MACE-MPA-0 (machine-learned potential) predicts that yttrium scandium gold oxide (Y₂ScAu₃O₆) (C2/m) has a shear modulus (Hill average) of 35.67 GPa, a Young's modulus (Hill average) of 97.03 GPa, a Poisson's ratio (Hill average) of 0.360, a longitudinal speed of sound in a polycrystal of 4.574 km/s, a transverse speed of sound in a polycrystal of 2.140 km/s and an elastic Debye temperature of 283.7 K. As measured, LaInO3 (Pnma) has a = 5.932, b = 8.214, c = 5.718 Å (powder XRD, on the paper's own axes). optB88-vdW predicts that orthorhombic LaInO3 (Pnma) has a lattice constant a of 5.995 Å, a lattice constant b of 8.289 Å and a lattice constant c of 5.754 Å. r²SCAN with HSE06 band edges gives the point defect Y_Ca in calcium nickel oxide (Ca₄NiO₆) (R3̄c) (site 18e at 0.37 0 0.25) (remark: further charges may be stable) an emission width at 300 K (hole capture at charge 0) of 0.53 eV. LDA predicts that Ga₂Al₃As₄Bi (R3m) (remark: doubtful: it includes the strain energy of another functional's geometry) has a formation energy of -0.3 eV/atom. r²SCAN+U shifted to the HSE06 gap gives A-site-ordered perovskite LaCu₃Fe₄O₁₂ a refractive index at long wavelengths of 2.76, an electronic permittivity of 7.63, a refractive index at 589 nm of 3.63, an onset of direct absorption at 1 per μm of 2.14 eV, a computed onset above band gap of 0.01 eV and an onset of direct absorption at 10 per μm of 2.28 eV. r²SCAN gives barium tantalum oxide (BaTa₂O₆) (Pbam) a mean Bader charge (Ba) of 1.67 e, a mean Bader charge (Ta) of 3.03 e and a mean Bader charge (O) of -1.29 e. PBEsol predicts that barium copper cadmium sulfide (Ba₂Cu₂Cd₂S₅) (C2/m) has an electron effective mass of 0.24 m_e. r²SCAN+rVV10 predicts that Ag2RuBr4F2 (C2/m) has a Neel temperature of 43 K, a mean field temperature of 64 K, a Curie Weiss temperature of -84 K, a magnon bandwidth of 17 meV, a fastest magnon speed of 11 km/s and a slowest magnon speed of 6.9 km/s. r²SCAN gives CaLa₂Rh intermetallic (R3m) an electrons per atom (filled shells, La 5d) of 2.1, a band centre from the Fermi level (filled shells, La 5d) of -1.79 eV, an electrons per atom (filled shells, La 4f) of 0.2, a band centre from the Fermi level (filled shells, La 4f) of -2.23 eV, an electrons per atom (filled shells, Rh 4d) of 8.3 and a band centre from the Fermi level (filled shells, Rh 4d) of -2.86 eV. r²SCAN+rVV10 and r²SCAN gives Mg3Te2Se (Cc) a largest shear thickness coupling k2 of 2.4 %, a largest clamped film e31f of 0.19 C/m² and a largest harvesting figure of 0.6 GPa. r²SCAN predicts that spinel CoRh₂S₄ (at 300 K) has a cubic forces at classical thermal displacements percent of harmonic of 16, a four phonon percent of heat carrying phonons scattering of 4 and a tunnelling percent of conductivity of 1. r²SCAN+rVV10 predicts that cadmium protactinium bromide (CdPaBr₆) (C2/m) has an electron mass (at 4° from [10−1]) of 1.2 m_e, an electron mass (at 4° from [101]) of 1.7 m_e and an electron mass (along b) of 6.5 m_e. r²SCAN gives Pd₇Bi₂ intermetallic (P4₂/mnm) a states at the Fermi level per eV per atom of its element (Pd 4d) of 0.39, a states at the Fermi level per eV per atom of its element (Bi 6s) of 0.14 and a states at the Fermi level per eV per atom of its element (Bi 6p) of 0.41. r²SCAN+rVV10 gives potassium niobium sulfide (K₄Nb₂S₁₁) (Pca2₁) a nearest neighbours (S–S) of 2.07 Å, a nearest neighbours (Nb–S) of 2.23 Å and a nearest neighbours (K–S) of 3.05 Å. r²SCAN+rVV10 predicts that CuP4Se4I (Cmce) has a rms displacement at 298 K (Se, a) of 0.129 Å, a rms displacement at 298 K (Se, b) of 0.164 Å, a rms displacement at 298 K (Se, c) of 0.145 Å, a rms displacement at 298 K (I, a) of 0.135 Å, a rms displacement at 298 K (I, b) of 0.148 Å and a rms displacement at 298 K (I, c) of 0.167 Å. MACE-MPA-0 (machine-learned potential) predicts that scandium indium lanthanum selenide (ScInLa₂Se₆) (Pm) has a volume of 29 Å³/atom. r²SCAN + SOC gives calcium tin selenide (CaSn₄Se₅) (Immm) (remark: The undoped crystal's own electrons and holes change the coefficient by 10 μV/K or more up to 10¹⁸ per cm³ at 300 K, up to 10¹⁹ at 600 K and up to 10¹⁹ at 900 K, and the second set's often at heavier doping and lower temperature too. Those values hang on the gap, and on giving electrons and holes the same relaxation time. r2SCAN usually makes a gap too narrow. HSE06 gives these bands a gap of 0.23 eV) a undoped conductivity over relaxation time (300 K) of 0.12 ×10¹⁸ per Ω m s, a undoped conductivity over relaxation time (600 K) of 1.1 ×10¹⁸ per Ω m s and a undoped conductivity over relaxation time (900 K) of 3.1 ×10¹⁸ per Ω m s. r²SCAN+U predicts that KTi₃Si₂O(PO₄)₆ (P3̄1c) has an electrons per atom (filled shells, P 3p) of 1.0, a band centre from the Fermi level (filled shells, P 3p) of -8.16 eV, an electrons per atom (filled shells, O 2p) of 4.9 and a band centre from the Fermi level (filled shells, O 2p) of -5.93 eV. r²SCAN with HSE06 band edges gives Y on Cd2SeTe(110) (remark: this method failed a lab check: a barrier's change between two contacts on one III–V crystal; this method failed a lab check: a barrier's change between two nitrides or other such compounds on Si or Ge) an electron barrier of -0.40 eV and a hole barrier of 1.49 eV. r²SCAN predicts that iron cobalt germanide (Fe₅CoGe₆) (P2/m) has a log moment slope with log volume of 1.62 and a hydrostatic bulk modulus of 122 GPa. r²SCAN gives a (112)-oriented surface of yttrium tungsten nitride (YWN₂) (Pnma) (terminated by N over N and YW) an outer atoms move out from slab middle (N) of -0.10 Å. r²SCAN predicts that YSn₃ intermetallic (I4/mmm) has a field gradient Vzz (Y) of 2.59 ×10²¹ V/m² and a field gradient's asymmetry (Y) of 0.00. r²SCAN+rVV10 predicts that Bi2ZnTiO6 (P4mm) has an electron effective mass of 0.44 m_e. r²SCAN+rVV10 shifted to the HSE06 gap gives barium bismuth phosphide (Ba₃BiP) (Pnma) a computed onset above band gap of 0.21 eV, an onset of direct absorption at 10 per μm of 2.06 eV, a direct absorption at 589 nm of 12 per μm and an efficiency of an ideal solar cell 0.5 μm thick by direct absorption of 26.7 %.